Computed values

| compound | symmetry | system | functional | average volume per atom [Å^3/atom] | expt. |
|---|---|---|---|---|---|
| NaU2Hf4P7 | C2/m | - | r²SCAN | 19.7 | - |
| AgTaS3 | Cmcm | - | r²SCAN | 18.6 | volume = 18.39 Å³/atom (diffraction) |
| Ta2B | I4/mcm | - | PBEsol | 13.4 | volume = 13.56 Å³/atom (diffraction) |
| RbCu2TaTe4 | Pma2 | - | r²SCAN | 34.9 | - |
| CsCl-type thorium monotelluride | - | - | r2SCAN+rVV10 | 28.4 | volume = 28.27 Å³/atom (diffraction) |
| rock-salt HfC | Fm-3m | +1.5% uniaxial strain along [110] | revTPSS | 12.4 | - |
| CaMgPtIn | Cmc21 | - | r²SCAN | 22.4 | - |
| Ba2OsO6 | P-3m1 | - | PBEsol | 13.9 | - |
| Ce2ThS5 | Pnma | - | r²SCAN | 23.9 | - |
| C14H16O3 | P21/m | - | r2SCAN+rVV10 | 8.6 | - |
| L10 PtPd | - | - | HSE06 | 15.1 | - |
| RhP3O9 | Cc | - | r²SCAN | 12.2 | - |
| Lu3SbTe2 | P-3m1 | - | vdW-DF-cx | 26.9 | - |
| Sn (tin) | P6122 | non-spin-polarized | r²SCAN | 38.1 | Sn (I41/amd): volume = 27.06 Å³/atom (298 K, diffraction) |
| ordered PbHg2Se1.5S1.5 | P1 | +2% biaxial strain parallel to (001) | r²SCAN | 30.1 | - |
| LaY35Mo6O72 | P1 | - | r²SCAN | 13.5 | - |